{"formula": "U2AsN2", "sg": "P-3m1", "xc": "r2SCAN", "unscreened plasma frequency [eV]": 1.24, "RMS Fermi velocity [×10⁵ m/s]": 1.63, "product of resistivity and mean free path [×10⁻¹⁶ Ω m²]": 55.1, "lowest Drude plasma frequency [eV]": 1.23, "Drude plasma energy (maximum over directions) [eV]": 1.25, "ρ0λ along the best axis [×10⁻¹⁶ Ω m²]": 53.7}
{"formula": "Mo2TiN4", "sg": "No. 58", "xc": "a learned potential, on a structure that the potential relaxed and DFT didn't", "MLIP-relaxed volume (no DFT relaxation) [Å³/atom]": 10.32, "MLIP formation energy (MLIP-relaxed structure, no DFT relaxation) [eV per atom]": -0.845, "MLIP energy above competing phases (MLIP-relaxed structure, no DFT relaxation) [meV atom⁻¹]": -43}
{"formula": "HfZrB4", "sg": "P6/mmm", "measured": "HfZrB4 (alloy, P6/mmm): Young's modulus 528.2 GPa (98% dense, micro-indentation)", "xc": "PBEsol", "average DOS within approximately ±0.2 eV of the Fermi level [states/eV per atom]": 0.096, "shear modulus (VRH average) [GPa]": 251.2, "polycrystalline Young's modulus (Hill) [GPa]": 569.0, "C11 [GPa]": 609.5, "C12 [GPa]": 60.08, "C13 [GPa]": 130.0}
{"formula": "Ge3Se2S", "sg": "No. 12", "case": "holes", "xc": "HSE06 with spin–orbit coupling", "Seebeck coefficient α for a doping density of 1e+18/cm³ at 600 K [uV/K]": 176, "Seebeck coefficient α for a doping density of 1e+19/cm³ at 600 K [uV/K]": 170, "Seebeck coefficient α for a doping density of 1e+20/cm³ at 600 K [uV/K]": 79}